{"compound": "rhombohedral molybdenum diboride", "method": "DFT-r2SCAN", "calculated band-gap energy [eV]": 0.00, "experiment": "MoB2 (hexagonal, P6/mmm): band gap 0 eV (metallic, no gap)"}
{"compound": "MgMn2Ni3Si3", "space_group": "Pnma", "method": "DFT-r2SCAN", "volumetric mass density [g/cc]": 5.74, "ΔE vs. competing phases [meV per atom]": 33, "atomization energy per atom [eV per atom]": 4.48, "DOS at the Fermi level [per eV per atom]": 0.45}
{"compound": "vacancy-ordered double perovskite Rb2SnBr6", "space_group": "Fm-3m", "method": "DFT-HSE06", "calculated band-gap energy [eV]": 2.18}
{"compound": "AlZnY", "space_group": "No. 164", "method": "DFT (LDA)", "formation energy from the elements [eV per atom]": -0.47}
{"compound": "Li3Sb", "space_group": "Fm-3m", "method": "DFT (LDA)", "average volume per atom [Å³ per atom]": 16.4, "experiment": "volume 17.64 Å³/atom (diffraction)"}
{"compound": "CuAlO2 doped with magnesium (10^20.7 atoms/cm³) and silver (10^17.4 atoms/cm³) and grown in 10^−0.5 bar of hydrogen at 1100 °C, copper share 1 and anion share 1", "method": "r2SCAN", "remark": "hydrogen from H2 or its compound with the anion, whichever gives it the lower chemical potential", "log₁₀ of the valence-band hole concentration in cm⁻³": 19.57, "μ − μ_sat [eV]": -0.438}
{"compound": "AlLi2Ti", "space_group": "No. 225", "method": "optB88-vdW", "N(E) within ~0.2 eV of E_F [states/eV per atom]": 0.607, "average Fermi velocity [10⁵ m/s]": 3.194, "Hill shear modulus [GPa]": 45.18, "polycrystalline Young's modulus (Hill) [GPa]": 107.9, "elastic stiffness coefficient c11 [GPa]": 88.36, "elastic stiffness coefficient c12 [GPa]": 43.87}
{"compound": "GaAl2P3", "space_group": "I-4m2", "method": "RPBE", "calculated band-gap energy [eV]": 1.70}
{"compound": "Mo2Se3Te", "space_group": "No. 156", "method": "PBE+D3(BJ)", "calculated largest eigenvalue gap in the neighborhood of the Fermi level [eV]": 0.575, "calculated energy gap between occupied and unoccupied states [eV]": 0.575, "experiment": "Mo2Se3Te (alloy, P63/mmc): optical gap 1.42 eV (1 layer, photoluminescence peak)"}
{"compound": "GaInN2", "space_group": "No. 166", "system": "lattice parameters set to ScGaN2 values", "method": "DFT-r2SCAN", "calculated band-gap energy [eV]": 1.31, "experiment": "In0.5Ga0.5N (alloy, wurtzite, P63mc): band gap 1.75 eV (film, 295 K, optical absorption)"}
{"compound": "TaRbSe3", "space_group": "No. 186", "method": "r2SCAN+rVV10", "volumetric mass density [g/cc]": 5.86, "ΔE vs. competing phases [meV per atom]": 10, "atomization energy per atom [eV per atom]": 4.57}
{"compound": "antifluorite disodium selenide", "method": "PW91", "calculated band-gap energy [eV]": 2.10}